Simulation summary

Al3Co4Si4 in I-43m; PBEsol+DMFT; Sommerfeld coefficient γ 12.20 mJ/(mol K²)
orthorhombic Zn₅Cu₇Sr in #44; r2SCAN; energy above the convex hull 71 meV per atom; cohesive energy (E_coh) 2.87 eV per atom; total DOS at the Fermi energy 0.31 per eV per atom; band-structure Sommerfeld coefficient γ_band 9.6 mJ/(mol K²); theoretical density 7.61 g/cc
Lu2Si2O7 in C2/m; r2SCAN; V(300 K) 12.62 Å3/atom; density at 300 K 6.20 g/cc; static bulk modulus 157 GPa; bulk modulus (0 K) 155 GPa; bulk modulus (300 K) 154 GPa; constant-pressure heat capacity at 300 K 188 J/(mol K); vs expt.: volume = 12.51 Å³/atom (293 K, diffraction), density = 6.23 g/cm³ (thortveitite type, monoclinic)
orthorhombic PdTa₂ in #69, (001)-oriented surface, 12.8 Å film; PBEsol+DMFT; Sommerfeld coefficient γ 8.073 mJ/(mol K²)
monoclinic SnHgCu₂Te₃S in #8; r2SCAN+rVV10; Cv (T = 50 K) 91.2 J/(mol K); Cv (T = 100 K) 148.8 J/(mol K); Cv (T = 200 K) 183.2 J/(mol K); Cv (T = 298 K) 191.2 J/(mol K); Cv (T = 600 K) 197.6 J/(mol K); Cv (T = 1000 K) 199.2 J/(mol K)
hexagonal Ga₃Rh₂La in #191; r2SCAN; energy above the convex hull 80 meV per atom; cohesive energy (E_coh) 4.65 eV per atom; total DOS at the Fermi energy 0.82 per eV per atom; band-structure Sommerfeld coefficient γ_band 11.58 mJ/(mol K²); theoretical density 8.57 g/cc
orthorhombic Al₅AuMoNb in #25; PBEsol+DMFT; Sommerfeld coefficient γ 6.552 mJ/(mol K²)
trigonal WNbSi₂C₄ in #156; PBEsol+DMFT; Sommerfeld coefficient γ 6.344 mJ/(mol K²)
CaRu4Si2 in Cmmm; r2SCAN; energy above the convex hull 72 meV per atom; cohesive energy (E_coh) 5.72 eV per atom; total DOS at the Fermi energy 0.31 per eV per atom; band-structure Sommerfeld coefficient γ_band 5.11 mJ/(mol K²); theoretical density 7.59 g/cc
CoPtRu2Al4 in P4mm, on the lattice of CoPtNi2Al4; PBEsol+DMFT; Sommerfeld coefficient γ 12.088 mJ/(mol K²)
YPd5Si2 in Immm; r2SCAN; energy above the convex hull 65 meV per atom; cohesive energy (E_coh) 5.05 eV per atom; total DOS at the Fermi energy 0.38 per eV per atom; band-structure Sommerfeld coefficient γ_band 7.20 mJ/(mol K²); theoretical density 8.61 g/cc
orthorhombic V₃PN in #63, element: V; r2SCAN, harmonic; ratio of the frequencies just above and just below the lowest phonon gap in r2SCAN (1 for a gapless spectrum) 1.07; r2SCAN-calculated energy of zero-point motion 59.8 meV per atom; S_vib(298 K, r2SCAN) 99.0 J/(mol K); average vibrational frequency of V (r2SCAN) 238 cm⁻¹; r²SCAN average force constant of vanadium 198 N/m; RMS displacement of V along one axis at 0 K (r2SCAN) 0.0403 Å